[r2SCAN meta-GGA] Y2RuSn2 [C2/m, #12]: volume = 24 Å³/atom
[r2SCAN+rVV10] Cr2CuAs2 [P3m1, #156]: volume = 17 Å³/atom
[r2SCAN meta-GGA] CaIrSi2 [Cmcm, #63]: volume = 18 Å³/atom
[HSE06 hybrid DFT] diamond cubic elemental silicon: volume = 20 Å³/atom; vs measured: volume 20.02 Å³/atom (diffraction)
[r2SCAN+rVV10] LaHg2Bi [P4/mmm]: volume = 28 Å³/atom
[SG4] PbSnSTe [C2/m, #12]: volume = 28 Å³/atom
[GGA-PBEsol] Cs3AgO [P63/mmc, #194]: volume = 38 Å³/atom
[mBEEF] Zr2MnZn [P4/mmm, #123], pressurized to 2.5 GPa: volume = 17 Å³/atom
[r2SCAN meta-GGA] MnRhIr2 [P4/mmm, #123]: volume = 14 Å³/atom
[r2SCAN meta-GGA] titanium(IV) oxide [C2/m, #12]: volume = 12 Å³/atom; vs measured: TiO2 (P42/mnm): volume 10.40 Å³/atom (diffraction)
[HSE06 hybrid DFT] Cu7Cd [Fm-3m, #225]: volume = 13 Å³/atom
[r2SCAN+U] K4TlPu3O12 [I4/m]: volume = 16 Å³/atom
[HSE06 hybrid DFT] B5O6Cl3 [R-3c, #167]: volume = 18 Å³/atom
[r2SCAN meta-GGA] CuTaS2 [P-3m1]: volume = 18 Å³/atom
[HSE06 hybrid DFT] Ta5Mn4Fe [P4/mmm, #123]: volume = 14 Å³/atom
[r2SCAN meta-GGA] HfGe2N4 [Pnma, #62]: volume = 12 Å³/atom